Compound	Symmetry	System	Method	Remark	Sommerfeld constant [mJ/(mol K²)]	measured
Fe1 Pt1 Si1	P6₃/mmc	-	PBEsol+DMFT	-	69.18	-
Se8 V1 W3	P6̄m2	-1.6% (101̄0) biaxial strain	PBEsol+DMFT	-	13.88	-
Co3 Pd2 Pt3	P3m1	-	PBEsol+DMFT	-	209.92	-
Ag2 Co3 Rh1	P1	-	PBEsol+DMFT	-	142.20	-
B1-MoN	Fm3̄m	-	PBEsol+DMFT	-	5.302	-
β1-Ni₃Si	-	-	PBEsol+DMFT	-	7.140	-
Ni12AlAgCu2	P-1	-	PBEsol+DMFT	-	174.1	-
Au4 In1 Pd1	P1̄	-	PBEsol+DMFT	-	4.704	-
Ca2 Fe1 Ni3 P4	P4̄m2	-	PBEsol+DMFT	not the ground state	34.15	-
SrPd2As2	I4/mmm	-	PBEsol+DMFT	-	4.570	Sommerfeld coefficient 6.45 mJ/(mol K²) (at low temperatures, from the normal-state heat capacity, on a single crystal)
Au4 Ti1	I4/m	-2% (001) biaxial strain	PBEsol+DMFT	-	8.975	-
perovskite CaNbO₃(1 0 0) surface	-	d_slab = 8.5 Å	PBEsol+DMFT	-	10.515	-
Cu1 Ir1 Ni1	I4mm	under an applied pressure of 10 GPa	PBEsol+DMFT	-	10.818	-
S7 Sn3 Te1 V1	P3m1	-	PBEsol+DMFT	-	68.34	-
Fe1 Zr2	I4/mmm	-	PBEsol+DMFT	-	17.427	-
TiVZn4	P4/mmm	-	PBEsol+DMFT	-	11.970	-
Ag2 Co1 Ni2 Rh1	Cm	-	PBEsol+DMFT	-	107.88	-
Co1 Pt1	P2₁/m	-	PBEsol+DMFT	-	33.00	-
C2 Hf1 Ta1 V1	C2	-	PBEsol+DMFT	-	3.965	-
Cr2 Ir1 Rh1	P4/mmm	-	PBEsol+DMFT	-	13.080	-
Co1 La1	P6₃/mmc	-0.5% (0001) biaxial strain	PBEsol+DMFT	-	16.568	-
Ir1 La1 Ni2(112̄0) surface	R3m	d_slab = 6.3 Å	PBEsol+DMFT	-	19.748	-
La1 Ni1 Pt1 Sn2	P4/nmm	-	PBEsol+DMFT	-	6.800	-
Hf1 O4 Sc1 Ti2	P2/m	-	PBEsol+DMFT	-	16.168	-
VS	Pnma	-	PBEsol+DMFT	-	7.646	-
Fe7 Zr6	R3̄m	-	PBEsol+DMFT	-	106.83	-
TiFeGe	P63/mmc	-	PBEsol+DMFT	-	11.064	-
Ti2 W5	R3̄m	-	PBEsol+DMFT	-	13.902	-
K2PdNiH6	P-3m1	-	PBEsol+DMFT	-	3.26	-
Sc3CoIn	P63/mmc	(10-10) surface, 5.9 Å film	PBEsol+DMFT	-	17.865	-
Ag1 Co1 Cu4	P4mm	-	PBEsol+DMFT	-	58.494	-
Pt1 S2 Se4 Ti2	P3m1	-	PBEsol+DMFT	-	3.951	-